1. triclinic C$_{24}$H$_{38}$N$_{6}$O$_{4}$P$_{2}$PdS$_{4}$ [P$\bar{1}$]: r²SCAN+rVV10 average QTAIM charge of S -0.45 e
2. KNiRhCl6 [P-31c]: N12-SX total magnetic moment per atom 0.2 Bohr magnetons per atom
3. P6$_{3}$/mmc lutetium (10$\bar{1}$0) on Pnma nickel monosilicide (111): r²SCAN+rVV10 work of interfacial separation 3.96 J/m², shortest film–substrate distance 2.53 Å, Φ(film) − Φ(substrate) -0.853 eV
4. alpha-Sr2VO4 [I4/mmm]: r²SCAN+U G-modulus 74 GPa, E 186 GPa
5. tetragonal CsCu$_{4}$Se$_{3}$ [P4/mmm]: r2SCAN reflectance (λ = 450 nm) 21 %, reflectance (λ = 550 nm) 23 %, reflectance (λ = 633 nm) 17 %, reflectance (λ = 650 nm) 17 %
6. CrSnSbO6 [P42nm], at 600 K: r²SCAN+U phonon frequency at which cumulative κ$_{lat}$ reaches 50% of the total 86 cm⁻¹, phonon frequency at which cumulative κ$_{lat}$ reaches 90% of the total 203 cm⁻¹
7. ScIrAl2 [Cmcm]: r2SCAN interband ε$_{2}$ at 3 eV 13, interband ε$_{2}$ at 5 eV 7.8
8. tetragonal TaPd$_{2}$Al [P4/mmm]: LDA volume 15 Å3/atom
9. Co3Al2Se6 [R3]: MACE-MPA-0 (machine-learned potential) volume 22 Å3/atom
10. FeSi-type RuSi [P213], holes: r²SCAN+SOC (remark: The undoped crystal's own electrons and holes change the coefficient by 10 μV/K or more up to 10¹⁹ per cm³ at 300 K, up to 10²¹ at 600 K and up to 10²¹ at 900 K, and the second set's often at heavier doping and lower temperature too. Those values, of which some even have their sign reversed, hang on the gap, and on giving electrons and holes the same relaxation time. HSE06 gives these bands a gap of 0.64 eV) absolute Seebeck coefficient S(T = 900 K) at doping level N = 1e+18 cm⁻³ -35 μV/K, absolute Seebeck coefficient S(T = 900 K) at doping level N = 1e+19 cm⁻³ -33 μV/K, absolute Seebeck coefficient S(T = 900 K) at doping level N = 1e+20 cm⁻³ -13 μV/K, absolute Seebeck coefficient S(T = 900 K) at doping level N = 1e+21 cm⁻³ 129 μV/K
11. rhombohedral Fe$_{4}$Co$_{3}$ [R$\bar{3}$m]: r2SCAN interband ε$_{2}$ at 0.5 eV 36, interband ε$_{2}$ at 0.75 eV 21, interband ε$_{2}$ at 1 eV 16, interband ε$_{2}$ at 1.25 eV 17, interband ε$_{2}$ at 1.5 eV 17, interband ε$_{2}$ at 2 eV 16
12. tetragonal YHfSb [P4/nmm]: HSE06 electronic density of states near the Fermi level (within about 0.2 eV) 0.581 states/eV per atom
13. monoclinic PbIn$_{2}$I$_{2}$Br$_{2}$ [C2/m]: r²SCAN+rVV10 shifted to the HSE06 gap computed offset of the absorption onset above the band gap 0.15 eV, threshold energy for direct absorption of 10 per micrometer 2.95 eV, α$_{dir}$(589 nm) 1.1 per μm, ideal solar cell efficiency for a 0.5 μm thick absorber with direct absorption only 18.7 %
14. amorphous Zr61Hf39 oxynitride with 50% N: r²SCAN+rVV10 (remark: a learned potential made the glass) isochoric specific heat capacity from harmonic phonons at 100 K 0.135 J/g·K, isochoric specific heat capacity from harmonic phonons at 150 K 0.204 J/g·K, isochoric specific heat capacity from harmonic phonons at 200 K 0.259 J/g·K, isochoric specific heat capacity from harmonic phonons at 250 K 0.299 J/g·K, isochoric specific heat capacity from harmonic phonons at 300 K 0.329 J/g·K, isochoric specific heat capacity from harmonic phonons at 400 K 0.367 J/g·K
15. orthorhombic BSeF [Amm2]: PBEsol+D3(BJ) computed direct gap E$_{g}$,dir 2.272 eV
16. monoclinic MoMn$_{2}$P$_{12}$ [C2/c], for T = 600 K: r2SCAN a-axis phonon thermal conductivity κ$_{ph}$ 14 W/m·K, b-axis lattice thermal conductivity 14 W/m·K, κ$_{L}$ along c 12 W/m·K
17. cubic yttrium hexaboride [Pm$\bar{3}$m]: BLYP volume 10 Å3/atom
18. trigonal CrVZrN$_{3}$ [P3m1]: PET-OMat-S (machine-learned potential) (remark: without LO-TO splitting) maximum zone-center phonon frequency (no LO-TO splitting) 572 cm⁻¹
19. orthorhombic C$_{18}$H$_{14}$N$_{2}$O$_{5}$ [Cmc2$_{1}$]: HSE06 computed minimum direct band gap 3.48 eV, computed fundamental gap including spin–orbit effects 3.48 eV
20. RbCe2Br8 [P-1]: HSE06 computed energy gap 0.3 eV
21. BaHgF4 [C2/c]: r²SCAN shifted to the HSE06 gap refractive index at 589 nm nearly normal to the ab plane 1.58, refractive index along the b axis at 589 nm 1.61, index of refraction at 8° to the a-axis for a wavelength of 589 nm 1.63
22. cubic Mg$_{3}$CdTe$_{4}$ [P$\bar{4}$3m]: r²SCAN+rVV10 computed minimum direct band gap 2.41 eV, computed fundamental gap including spin–orbit effects 2.15 eV [experiment: Mg3CdTe4 (alloy, F-43m): band gap = 2.8 eV (film)]
23. TiMnOsAl [F-43m]: r²SCAN+rVV10 G-modulus 57 GPa, E 153 GPa
24. orthorhombic C$_{2}$Cl$_{4}$N$_{3}$P [Cmcm], at p = 6 GPa: PET-MAD-S 1.6+D3(BJ) (machine-learned potential) wavenumber of the lowest-lying optical phonon at the Brillouin zone centre (negative if imaginary) 45.34 cm⁻¹